C<sub>20</sub>H<sub>28</sub>S<sub>4</sub> in P-1, no. 2
functional: r²SCAN+rVV10
shortest C–H distance: 1.09 Å
NN C–C separation: 1.34 Å
shortest C–S distance: 1.74 Å

Lu2Sn2O7 in Fd-3m
functional: r²SCAN+D3(BJ)-ATM
min. optical phonon freq. at Γ (imag. as negative): 55.43 cm⁻¹
average high-frequency dielectric constant: 4.056
polarization-averaged long-wavelength refractive index: 2.014
refractive index difference n<sub>e</sub> − n<sub>o</sub>: 0.000

wurtzite gallium(III) phosphide, at a pressure of 2 GPa
functional: RS-DDH
computed minimum vertical band gap: 2.160 eV
experiment: GaP (wurtzite, P63mc): band gap 2.13 eV (nanostructure, 4 K)

Hf2Co2Al in Immm
functional: r2SCAN
bulk modulus B: 158 GPa

Sc<sub>2</sub>Si<sub>3</sub>Zn<sub>6</sub> in P-62m, no. 189
functional: r2SCAN
N_3d(E<sub>F</sub>) of Sc in states/(eV·Sc atom): 0.58
N_3d(E<sub>F</sub>) of Zn in states/(eV·Zn atom): 0.007
N_3p(E<sub>F</sub>) of Si in states/(eV·Si atom): 0.091

BiLu<sub>2</sub>O<sub>8</sub>Sb in C2, no. 5
functional: SevenNet-l3i5 (machine-learned potential)
polycrystalline shear wave velocity: 2.607 km/s
elastic Debye temperature θ<sub>D</sub>: 372.6 K

In<sub>2</sub>Li<sub>7</sub> in P-3m1, no. 164
functional: r2SCAN
mean Li Bader volume: 4.2 Å^3
mean In Bader volume: 68.2 Å^3

FeNiTi<sub>4</sub> in F-43m, no. 216
functional: r2SCAN
magnetic polarization J: 0.026 T
P(E<sub>F</sub>): 23 %

Ni<sub>0.062</sub>Sr<sub>0.938</sub>O in Fm-3m, no. 225, random mixed crystal
functional: r2SCAN
mean abs. μ<sub>spin</sub> in Ni spheres: 1.51 Bohr magnetons

F<sub>6</sub>WZn in R-3, no. 148
functional: r²SCAN+U
V<sub>zz</sub>(Zn): -0.69 ×10²¹ V/m²
electric field gradient asymmetry η at the zinc nucleus: 0.00
abs(C<sub>Q</sub>) for Zn: 2.04 MHz
highest ν<sub>NQR</sub>(Zn): 0.611 MHz
V<sub>zz</sub>(W): 32.4 ×10²¹ V/m²
electric field gradient asymmetry η at the tungsten nucleus: 0.00

AsCrOSi in Pmc2<sub>1</sub>, no. 26, at a temperature of 600 K
functional: r2SCAN
frequency ω at which the normalized cumulative κ<sub>L</sub> of 100 nm grains reaches 50%: 68 cm⁻¹
frequency ω at which the normalized cumulative κ<sub>L</sub> of 100 nm grains reaches 90%: 199 cm⁻¹

AtCsF in I4/mmm, no. 139
functional: r²SCAN+SOC
magnitude of the valence-band spin splitting: 0.00 meV
valence-band spin-splitting coefficient α: 0.00 eV Å
spin splitting of the conduction band: 0.00 meV
spin-splitting coefficient α for conduction electrons: 0.00 eV Å

trigonal La<sub>2</sub>O<sub>3</sub>(01-11) deposited on tetragonal YPO<sub>4</sub>(100)
functional: r²SCAN+rVV10 with HSE06 band edges
valence band step from YPO<sub>4</sub> to La<sub>2</sub>O<sub>3</sub>: 1.59 eV
conduction band step from YPO<sub>4</sub> to La<sub>2</sub>O<sub>3</sub>: -1.01 eV

Rb2NaTiBr6 in C2/m
functional: r²SCAN+U+rVV10
shortest Ti–Br distance: 2.57 Å
shortest Na–Br distance: 2.83 Å
shortest Rb–Br distance: 3.48 Å

AgCoF<sub>6</sub>K<sub>2</sub> in P-1, no. 2
functional: r²SCAN+U
K 3p orbital occupancy per atom: 6.0
occupied K 3p band centre relative to the VBM: -12.07 eV
Ag 4d orbital occupancy per atom: 9.9
occupied Ag 4d band centre relative to the VBM: -1.17 eV
Co 3d orbital occupancy per atom: 6.7
occupied Co 3d band centre relative to the VBM: -5.62 eV

FeLaO<sub>6</sub>RuSr in Pc, no. 7
functional: r²SCAN+U
elastic stiffness constant C<sub>46</sub>: -1.5 GPa

I4/mmm WSi2(001) on I41md NbP(001)
functional: r²SCAN+rVV10
closest atomic contact across the interface: 2.52 Å

Ruddlesden-Popper Ba<sub>2</sub>O<sub>4</sub>Zr
functional: r2SCAN
mean atomic volume: 16.9 Å³/atom
experiment: volume 17.16 Å³/atom (diffraction)

MoNi<sub>5</sub> in P-62m, no. 189
functional: r2SCAN
magnetic polarization J: 0.12 T
P(E<sub>F</sub>): -21 %

Br<sub>6</sub>CdHf in P-31c, no. 163
functional: r²SCAN+rVV10
energy above the convex hull: 0.0 meV per atom
cohesive energy: 3.49 eV atom⁻¹
ρ: 5.20 g/cm3
energy of formation including the spin-orbit interaction: -1.371 eV atom⁻¹

IrSbTe in Pca2<sub>1</sub>, no. 29
functional: r2SCAN
energy above the convex hull: 0.0 meV per atom
cohesive energy: 4.46 eV atom⁻¹
ρ: 10.94 g/cm3
energy of formation including the spin-orbit interaction: -0.463 eV atom⁻¹
experiment: IrSbTe (pyrite type, P213): density 11.2 g/cm³ (298 K, ordered, X-ray density)

Co<sub>4</sub>FeNi in P3m1, no. 156, (11-20) face, t<sub>film</sub> = 7.4 Å
functional: PBEsol
spin polarization around the Fermi energy: -70.08 %
maximum spin magnetic moment on a single atom: 2.889 Bohr magnetons

tetragonal Bi<sub>2</sub>OS<sub>2</sub>(001) covered by tetragonal CuMnAs(001)
functional: r²SCAN+rVV10
closest atomic contact across the interface: 2.25 Å

As<sub>2</sub>O<sub>4</sub>Sr in C2/m, no. 12
functional: r²SCAN+rVV10
mean Sr Bader volume: 16.8 Å^3
mean As Bader volume: 20.0 Å^3
mean O Bader volume: 15.1 Å^3